First-principles data

Formula  Space group  System  lab value  Theory  Result
Cr2F5  C2/c, monoclinic  -  -  r²SCAN+U  E_f -2.89 eV per atom
BaCoUS3  Cmcm, orthorhombic  -  -  r²SCAN  E_f -1.70 eV per atom
TmOsB2  Pnma  -  -  r²SCAN  (Vxx − Vyy)/Vzz at the B site 0.98; magnitude of CQ(B) 0.384 MHz; highest ν_NQR(B) 0.221 MHz
LaCuMgS3  P21/m  (100) surface, ending in S over Mg, from the bulk band edges  -  HSE  surface electron affinity 4.34 eV
C12H16N2  P21/c  -  -  r²SCAN+rVV10 shifted to the HSE06 gap  real part of the refractive index at 589 nm with the electric field 3° off the a axis 1.58; nb(589 nm) 1.59; principal refractive index at 589 nm (axis nearly normal to the ab plane) 1.71
TiPd6Hg  P4/mmm, tetragonal  -  -  r²SCAN  ε1 at 633 nm 3.6; absorptive part ε2 of the complex permittivity for 633 nm light 42
MgPt7Ge2  I4/mmm, tetragonal  (101) facet, terminated by half a layer of Mg, with Pt beneath  -  r²SCAN  mean tensile surface stress (τ11 + τ22)/2 1.2 N/m
Mg3IrAu2  P4/mmm, tetragonal  (110) facet, film thickness 13.4 Å  -  HSE  work function 4.14 eV
Rb2BrCl5  P2_1/m, monoclinic  -  -  r²SCAN+rVV10  bulk modulus B 15 GPa
MoPt12In3  P4/mmm, tetragonal  -  -  r²SCAN with spin–orbit coupling  magnetocrystalline anisotropy energy per unit volume 0.19 MJ/m³
CuP15  P-1  -  -  r²SCAN+rVV10 shifted to the HSE06 gap  computed energy difference ΔE (absorption onset minus band gap) 0.11 eV; absorption threshold for vertical transitions at α = 10 μm⁻¹ 2.12 eV; α_dir(589 nm) 9.3 per μm; photovoltaic efficiency limit of a 0.5 μm film from direct optical transitions 23.2 %
C15 ScCo2  -  (111) facet, terminated by half a layer of Co, with Sc beneath  -  r²SCAN  Co surface-atom displacement along the outward normal, referenced to the slab center -0.22 angstrom
BaCaHfZrO6  F-43m, cubic  -  -  r²SCAN  EFG Vzz (Ba) 0.00 ×10²¹ V/m²; EFG Vzz (Ca) 0.00 ×10²¹ V/m²; EFG Vzz (Hf) 0.00 ×10²¹ V/m²; EFG Vzz (Zr) 0.00 ×10²¹ V/m²; EFG Vzz (O) 2.13 ×10²¹ V/m²; (Vxx − Vyy)/Vzz at the O site 0.64
La2In3NpTe6  C2/m, monoclinic  -  -  r²SCAN+rVV10  shortest Np–Te bond length 3.17 angstrom; shortest La–Te bond length 3.22 angstrom; shortest In–Te bond length 3.39 angstrom
Cs2PtCl6  Fm-3m, cubic  -  volume = 29.41 Å³/atom (diffraction)  HSE  volume 32.1 Å^3/atom
InGa6P7  Imm2, orthorhombic  +2.4% biaxial strain in (001), no Poisson relaxation  -  GGA-PBEsol  mean NN distance 2.403 angstrom; d_min(Ga–first shell) 2.384 angstrom; maximum first-shell bond length around gallium 2.412 angstrom